| crystal | symmetry | system | functional | remark | result | measured |
|---|---|---|---|---|---|---|
| Fm-3m Pt(111) on P42/mnm MoO2(100), fit 2 | - | - | r2SCAN+rVV10 | - | work of separation 1.79 J/m^2; minimum atom–atom distance between film and substrate 2.01 angstrom; contact potential difference -0.405 eV | - |
| Zr2GeN | P63/mmc | - | r2SCAN | - | average interband contribution to Im(ε) in the 800–2500 nm range 31 | - |
| Ba(110) bonded to HfC(001) (rock salt type) | - | - | r2SCAN+rVV10 | - | work of separation 1.18 J/m^2; min(W_sep, 2γ_metal) 0.80 J/m^2; contact angle θ 0 degrees; interface spacing 2.81 angstrom | - |
| Mn₃Al | Pm3̄m | - | r2SCAN | - | maximum magnetic moment on an individual atom 3.48 μ_B; spontaneous magnetization 0.00 T; abs(P(EF)) 0.00 %; magnetic energy difference ΔE = E_other − EFM (lowest-energy other order) -70 meV per magnetic atom | - |
| AgF2 | Immm | +4.5% biaxial strain in the (010) plane | HSE06+D3(BJ) | - | computed band gap Eg 0.00 eV | unstrained AgF2 (alpha-AgF2, Pbca): band gap = 2.2 eV (ceramic, spectroscopic ellipsometry) |
| Y₃Au₄ | R3̄ | - | r2SCAN | - | Y–Au nearest-neighbor distance 2.89 angstrom; nearest-neighbour spacing d(Au–Au) 2.99 angstrom | - |
| silver metaborate | I4̄2d | - | r2SCAN | signs depend on the cell's orientation | piezoelectric stress coefficient e14 -0.12 C m⁻²; piezoelectric stress coefficient e36 0.15 C m⁻² | - |
| Cd5Te4S | R3m | - | r2SCAN+rVV10 | - | E_above_hull 31 meV atom⁻¹; cohesive energy (E_coh) 2.51 eV/atom; calculated density 5.63 g/cm3; DFT+SOC formation energy -0.533 eV/atom | - |
| Sr₃Pa₂ZrN₆ | C2/m | - | r2SCAN | - | electric field gradient Vzz at Zr 4.74 ×10²¹ V/m²; EFG asymmetry parameter η at the Zr site 0.05; size of the Zr NMR quadrupolar coupling CQ 20.2 MHz; highest pure quadrupole resonance frequency of zirconium 6.05 MHz | - |
| AlNb4Te4Se4 | F-43m | (111) surface, ending in Al over Se, from the bulk band edges | HSE06 | - | surface EA 4.80 eV | - |
| CaLuZn | I4mm | - | SevenNet-l3i5 (machine-learned potential) | - | min. optical phonon freq. at Γ (imag. as negative) 88.40 1/cm | - |
| Zr₀.₄₈₆Ce₀.₅₁₄O₂ | Fm3̄m | random solid solution | r2SCAN | - | average volume per atom 12.4 Å3/atom | - |
| ZnC₄O₄·2H₂O | C2/c | - | r2SCAN | - | electronic contribution to the dielectric constant 2.76; vibrational part of the static dielectric constant 2.88; optical index n 1.66; birefringence 0.329; sub-bandgap reflectance 0.062; electronic polarizability volume 13.4 Å³ per formula unit | - |
| Ca₂RuZnN | P4/mmm | - | r2SCAN | - | perceptual lightness L* 82; a* (CIELAB colour) -2; CIELAB b* 0.00; CIELAB chroma C* 2 | - |
| SrO2 | Immm | - | HSE06 | - | calculated density 4.349 g/cm3; mean nearest-neighbor separation 1.832 angstrom; lattice constant a 4.201 angstrom; b lattice parameter 4.444 angstrom; cell parameter along the c axis 4.893 angstrom; avg. NN distance at the Sr site (8 neighbors) 2.564 angstrom | SrO2 (I4/mmm): density = 4.78 g/cm³ |
| LaAc₂ThP₄ | P2/m | - | r2SCAN+rVV10 | - | maximum ρλ over the transport axes 32.2 ×10⁻¹⁶ Ω m² | - |
| Tl₂HgNpCl₆ | R3 | - | r2SCAN+rVV10 | - | E_above_hull 104 meV atom⁻¹; cohesive energy (E_coh) 3.37 eV/atom; calculated density 5.00 g/cm3; DFT+SOC formation energy -1.494 eV/atom | - |
| Li₂AgYBr₆ | C2 | - | r2SCAN+rVV10 | - | effective mass of electrons in the [101] direction 2.4 mₑ; effective mass of electrons in the [101̄] direction 3.1 mₑ; electron effective mass along the b axis 3.3 mₑ | - |
| Ba₆Ni₅O₁₅ | R32 | - | HSE06 | - | computed band gap Eg 2.50 eV | - |
| Ti₃Br₂Cl₄ | P3m1 | - | GW (G0W0 from HSE06) | - | computed direct band gap 1.289 eV | - |
| C7Ge4Si | P3m1 | - | PET-OMat-S (machine-learned potential) | - | formation energy 0.79 eV/atom | - |
| NiZnGe | I4/mmm | - | r2SCAN | - | g(EF) 0.38 per eV per atom | - |
| Cs2SrU3S8 | R3m | - | r2SCAN+rVV10 | - | on-site magnetic moment m_U 1.93 μ_B | - |
| LaCu2In5 | Immm | - | r2SCAN | - | real part of the dielectric constant at a wavelength of 633 nm -12; imaginary relative permittivity (2nk) at 633 nm 33 | - |